formula, source, unit cell volume
"HPd (Fm-3m, Z = 4, diffraction)", measured, "64.96 Å³, or 8.12 Å³ per atom"
"S (P2/c, 32 atoms per cell, diffraction)", measured, "842.9 Å³, or 26.34 Å³ per atom"
"C16H16CdO10S (C2, Z = 2, 295 K, diffraction)", measured, "886.8 Å³, or 10.08 Å³ per atom"
"ReH4NO4 (I41/a, 40 atoms per cell, 140 K, diffraction)", measured, "447.1 Å³, or 11.18 Å³ per atom"
"La3GaFeS7 (P63, 24 atoms per cell, 173 K, diffraction)", measured, "540.4 Å³, or 22.52 Å³ per atom"
"NdRh3B2 (hexagonal CeCo3B2-type, P6/mmm, 6 atoms per cell, single crystal, 293 K, single-crystal XRD)", measured, "80.1 Å³, or 13.35 Å³ per atom"
"FeS (P-62c, 24 atoms per cell)", measured, "360.9 Å³, or 15.04 Å³ per atom"
"Fe2H8C2S4N8O7 (P-1, Z = 2, 100 K, diffraction)", measured, "793.6 Å³, or 12.80 Å³ per atom"
"LaGa2 (AlB2 type, P6/mmm, Z = 1)", measured, "71.05 Å³, or 23.68 Å³ per atom"
"Zr (β, bcc, Im-3m, 2 atoms per cell)", measured, "47.44 Å³, or 23.72 Å³ per atom"
"LiMnVF6 (P321, Z = 3, 293 K, diffraction)", measured, "305.8 Å³, or 11.32 Å³ per atom"
"ThMn2 (P63/mmc, Z = 4, X-ray precession and powder diffraction)", measured, "232.8 Å³, or 19.40 Å³ per atom"
"Dy3Co11B4 (P6/mmm, 18 atoms per cell, diffraction)", measured, "215.3 Å³, or 11.96 Å³ per atom"
"HgLa (CsCl type, Pm-3m, 2 atoms per cell, 298 K)", measured, "56.84 Å³, or 28.42 Å³ per atom"
"CeCuGa3 (BaNiSn3 type, I4mm, 10 atoms per cell, 298 K, powder XRD Rietveld)", measured, "189 Å³, or 18.90 Å³ per atom"
"AlPO4 (berlinite, P3121, 18 atoms per cell)", measured, "228.7 Å³, or 12.71 Å³ per atom"